Computed values

Formula	Space group	System	Functional	Remark	Result	expt.
Ti₄GaPN₂	P-6m2	-	r²SCAN	-	V/N 12.6 Å^3/atom	-
β-GaSe	P63/mmc	P on Se's site	r2SCAN+rVV10 with HSE06 band edges	-	acceptor ionization energy (0/-) 0.06 eV; (0/-) acceptor level below the conduction band 1.82 eV	-
InF₃(10-14) (R-3c) covered by InNbO₄(110) (P2/c)	-	-	r2SCAN+rVV10	-	ideal work of separation 2.24 J/m2; shortest interatomic distance across the interface 2.09 Å; interface dipole Δ -2.94 eV	-
TiCrNiAl	F-43m	uniaxially strained by +1.2% along [001]	PBEsol+DMFT	-	largest screened d-shell local moment in the paramagnetic phase 2.269 μB; largest unscreened (instantaneous) d-shell local moment 2.825 μB	-
Rb₂PtC₂(10-10) (P-3m1) covered by Zr₅Te₄(110) (I4/m)	-	-	r2SCAN+rVV10	-	shortest interatomic distance across the interface 2.74 Å; interface dipole Δ 2.23 eV	-
La₄SiAsS₂	P2/m	-	r2SCAN+rVV10	-	ε_2^inter(0.5 eV) 1.6; ε_2^inter(0.75 eV) 1.8; ε_2^inter(1 eV) 4.3; ε_2^inter(1.25 eV) 7.4; ε_2^inter(1.5 eV) 7.6; ε_2^inter(2 eV) 5.7	-
Pnma Cd2GeAs4(100) on C2/c SrSiO3(10-1)	-	-	r2SCAN+rVV10	-	ideal work of separation 0.68 J/m2; shortest interatomic distance across the interface 1.88 Å; interface dipole Δ 1.04 eV	-
Sr6As3P	Cm	-	HSE	doubtful: it includes the strain energy of another functional's geometry	formation energy from the elements -1.21 eV atom⁻¹	-
La₂CuAlSe₅	Cmc2₁	-	r²SCAN	-	∂E_g/∂p -36.6 meV/GPa; theoretical V(dE_g/dV) 2.26 eV; theoretical direct-gap volume deformation potential a_V 1.48 eV; bulk modulus 61.6 GPa	-
monoclinic strontium monoaluminate	-	-	HSE	-	theoretical minimum direct energy gap 6.04 eV; theoretical band gap with SOC 5.95 eV	optical gap = 6.5 eV (onset of fundamental absorption in VUV spectra), band gap = 6.5 eV
Li₃TaTe₄	I-42m	-	r2SCAN+rVV10	-	total magnetic moment per atom 0.00 μ_B/atom	-
BaCaLa2Te4	P2/m	-	r2SCAN+rVV10	-	elastic stiffness constant C44 40.3 GPa; elastic stiffness constant C55 40.5 GPa; elastic stiffness constant C66 27.5 GPa; elastic stiffness constant C15 -19.0 GPa; elastic stiffness constant C25 19.2 GPa; elastic stiffness constant C35 0.6 GPa	-
W₅SiB₁₈	P3m1	-	r²SCAN	-	rigidity modulus 211 GPa; tensile modulus 504 GPa	-
Hf₂NbGe₆	C222	-	r²SCAN	-	EFG tensor eigenvalue V_zz for Hf 4.06 ×10²¹ V/m²; η_Q(Hf) 0.80; magnitude of the Hf quadrupole coupling constant 331 MHz; frequency of the uppermost Hf NQR line 66.0 MHz; EFG tensor eigenvalue V_zz for Nb -2.75 ×10²¹ V/m²; η_Q(Nb) 0.07	-
C₄H₁₀DyN₃O₁₂	P-1	-	r2SCAN+rVV10	4f levels left out	energy above hull (E_hull) 349 meV/atom; volumetric mass density 2.68 g/cm³	-
Dy₄Ni₂Hg₅	P2/m	-	r2SCAN+rVV10	-	formation energy from the elements -0.53 eV atom⁻¹	-